pyrochlore Sc₂Si₂O₇ [Fd3̄m, #227]; G0W0@r²SCAN; least direct gap by G0W0 from r2SCAN 6.87 eV; excess of the least direct gap over the band gap by G0W0 from r2SCAN 0.10 eV
MgSr₂SbO₆ [R3̄, #148]; DFT-r2SCAN; quadrupole coupling size (Mg) 0.431 MHz; highest NQR line (Mg) 0.129 MHz; field gradient Vzz (Sb) 0.39 ×10²¹ V/m²; field gradient's asymmetry (Sb) 0.00; quadrupole coupling size (Sb) 5.11 MHz; highest NQR line (Sb) 1.53 MHz
GaP [Cmc21]; DFT-r2SCAN; shear modulus (Hill average) 58.23 GPa; Young's modulus (Hill average) 143.2 GPa; highest zone-centre vibration of the computed cell 375.6 cm⁻¹; Poisson's ratio (Hill average) 0.229; longitudinal speed of sound in a polycrystal 6.332 km/s; transverse speed of sound in a polycrystal 3.753 km/s [experimental value: GaP (F-43m): shear modulus 55.3 GPa (isotropic average of measured elastic constants), Young's modulus 140 GPa, Poisson's ratio 0.31 (single crystal), longitudinal speed of sound 6.32 km/s (298 K), transverse speed of sound 3.75 km/s]
AlGaAg₂O₄ [P3̄m1, #164], Ga-on-Ag antisite, in equilibrium with the competing phases the host would decompose into; r²SCAN with HSE06 band edges (remark: further charges may be stable); formation energy with Fermi level at valence band top (charge +2) 1.51 eV; formation energy with Fermi level at valence band top (charge +1) 2.50 eV; formation energy with Fermi level at valence band top (charge 0) 3.73 eV